Calculated properties

- C1b NiMnSb: DFT (PBEsol) atomic volume 16.4 A^3/atom [lab value: volume 17.35 Å³/atom (diffraction)]
- B2 Ru2 Si1 [I4/mmm, No. 139]: r2SCAN meta-GGA principal component of the electric field gradient at the ruthenium site -2.97 ×10²¹ V/m², ηQ(Ru) 0.00, size of the Ru NMR quadrupolar coupling CQ 33.0 MHz, maximum ruthenium nuclear quadrupole resonance (NQR) frequency 9.91 MHz, principal component of the electric field gradient at the silicon site -1.79 ×10²¹ V/m², ηQ(Si) 0.00
- Ge2 Pt1 S2 Te2 [C2/m, No. 12]: r2SCAN+rVV10 dNN(Ge–S) 2.33 Å, dNN(Pt–Ge) 2.50 Å, dNN(Pt–Te) 2.65 Å
- As1 Zr1 [Fm-3m, No. 225], spin-orbit: if heavy: linear response in r2SCAN electron-phonon coupling strength 0.91
- KHfS2F [P21/m], N on S's site, site 2e at 0.68 0.25 0.97: r2SCAN with HSE06 band edges (remark: further charges may be stable) emission FWHM at 300 K for electron capture in charge state 0 0.56 eV
- C14 Laves phase Na2Ba: r2SCAN meta-GGA number of electrons in occupied 5p states per Ba atom 6.0, occupied Ba 5p band centre relative to EF -15.09 eV
- PtPdCo2 [Cmmm]: r2SCAN meta-GGA DOS within ~0.4 eV of EF 0.856 states/eV per atom, degree of spin polarisation around EF -66.42 %, highest Γ-point phonon frequency of the simulation cell 261.6 cm-1, largest single-site spin moment (m_max) 2.166 Bohr magnetons
- greenockite (CdS), substitutional F on the S site, Δμ at the growth limit of lowest defect ΔHf: r2SCAN+rVV10 with HSE06 band edges formation energy at the VBM for charge state +1 -0.59 eV, formation energy at the VBM for charge state -1 3.47 eV
- Co1 Ni6 Pt1 [P-6m2, No. 187]: r2SCAN meta-GGA calculated energy gap 0.00 eV
- Ba1 Bi1 La1 O6 Sr1 [Pc, No. 7]: r2SCAN meta-GGA elastic stiffness C11 167 GPa, elastic stiffness C12 92.4 GPa, elastic stiffness C13 72.7 GPa, elastic stiffness C22 178 GPa, elastic stiffness C23 66.9 GPa, elastic stiffness C33 164 GPa
- Co1 Mn6 Pt1 [P4/mmm, No. 123]: r2SCAN meta-GGA G 84.5 GPa, elastic modulus (E) 206 GPa, Poisson's coefficient ν 0.22, ρ_calc 9.00 g/cm³, bulk modulus 122 GPa, universal anisotropy factor AU 0.84
- Ba2 Fe1 O4 [Pnma, No. 62]: r2SCAN+U (remark: has imaginary modes) largest imaginary phonon frequency -25 cm-1, phonon cut-off frequency ν_max 744 cm-1, highest zone-center longitudinal optical phonon frequency 729 cm-1